| crystal | symmetry | case | method | result | measured |
|---|---|---|---|---|---|
| As₂Te₃ | C2/m, monoclinic | - | HSE06+D3 | calculated Eg (direct) 0.77 eV; mass per unit volume 6.66 g/cm³; energy above the convex hull of competing phases -7 meV/atom | band gap 1.0 eV (monoclinic, 0 K), density 6.25 g/cm³ (monoclinic) |
| CsRb₂GeF₇ | P4/mbm, tetragonal | - | HSE06 hybrid DFT | calculated Eg (direct) 6.75 eV; calculated band gap with SOC 6.75 eV | - |
| ZrSnTe4 | Cmc21 | - | HSE06+D3 | calculated Eg (direct) 0.46 eV; mass per unit volume 6.85 g/cm³; energy above the convex hull of competing phases 27 meV/atom | - |
| La₃NSe₃ | P2₁/c, monoclinic | - | HSE06 hybrid DFT | calculated Eg (direct) 2.17 eV; calculated band gap with SOC 2.01 eV | - |
| In₅AsP₄ | P4̄m2, tetragonal | - | r²SCAN+rVV10 | calculated Eg (direct) 0.49 eV | - |
| cubic RbCdF₃ | Pm3̄m, cubic | - | HSE06 hybrid DFT | calculated Eg (direct) 7.00 eV; calculated band gap with SOC 5.22 eV | - |
| Li2LaPuF8 | I-4 | - | HSE06 hybrid DFT | calculated Eg (direct) 3.71 eV | - |
| Rb₃U₃SnSe₈ | R3̄m, rhombohedral | - | HSE06 hybrid DFT | calculated Eg (direct) 0.85 eV | - |
| NiPdO₃ | R3̄, rhombohedral | - | HSE06 hybrid DFT | calculated Eg (direct) 2.92 eV | - |
| CaAg₅SbO₆ | P3̄1c, trigonal | - | HSE06 hybrid DFT | calculated Eg (direct) 1.40 eV; calculated band gap with SOC 1.38 eV; calculated minimum direct band gap with spin-orbit coupling 1.38 eV | - |
| TlBS₂ | R3̄m, rhombohedral | - | HSE06 hybrid DFT | calculated Eg (direct) 2.64 eV; calculated band gap with SOC 2.40 eV; calculated minimum direct band gap with spin-orbit coupling 2.51 eV | - |
| CsSc(SeO₃)₂ | Pnma, orthorhombic | geometry optimized with r2SCAN | r²SCANh | calculated Eg (direct) 5.65 eV | optical gap 5.2 eV (298 K, UV-vis diffuse reflectance) |
| CsK₂In₃Br₆ | C2/m, monoclinic | - | HSE06 hybrid DFT | calculated Eg (direct) 3.40 eV; calculated band gap with SOC 3.08 eV | - |
| C₅H₈N₂O₄S | P2₁/c, monoclinic | - | HSE06 hybrid DFT | calculated Eg (direct) 4.77 eV; calculated band gap with SOC 4.76 eV | - |
| CuFe₃(PO₄)₄ | Pm, monoclinic | - | r²SCAN+U | calculated Eg (direct) 0.56 eV | - |
| CoRhF₆ | C2, monoclinic | - | HSE06 hybrid DFT | calculated Eg (direct) 1.12 eV | - |
| C₁₄H₁₄O₂S₂ | P1̄, triclinic | - | r²SCAN+rVV10 | calculated Eg (direct) 3.08 eV | - |
| ZrS₂ | P2₁/m, monoclinic | - | HSE06 hybrid DFT | calculated Eg (direct) 2.10 eV; calculated band gap with SOC 1.84 eV | ZrS2 (P-3m1): band gap 1.78 eV (single crystal, optical absorption) |
| SrAgSbSe₃ | P2₁/m, monoclinic | - | r²SCAN+rVV10 | calculated Eg (direct) 1.00 eV; calculated band gap with SOC 0.82 eV | - |
| Ag₂Cd₃(P₂O₇)₂ | P1̄, triclinic | - | HSE06 hybrid DFT | calculated Eg (direct) 3.89 eV; calculated band gap with SOC 3.66 eV | - |
| KNaFe2Cl8 | C2/m | - | HSE06 hybrid DFT | calculated Eg (direct) 3.71 eV | - |
| BiSbO₅ | P2₁2₁2₁, orthorhombic | - | HSE06 hybrid DFT | calculated Eg (direct) 1.90 eV | - |
| SrMgB2O5 | P21/c | - | r2SCAN meta-GGA | calculated Eg (direct) 5.52 eV | - |
| TlLuS₂ | R3̄m, rhombohedral | - | HSE06 hybrid DFT | calculated Eg (direct) 3.23 eV; calculated band gap with SOC 1.60 eV; calculated minimum direct band gap with spin-orbit coupling 3.10 eV | - |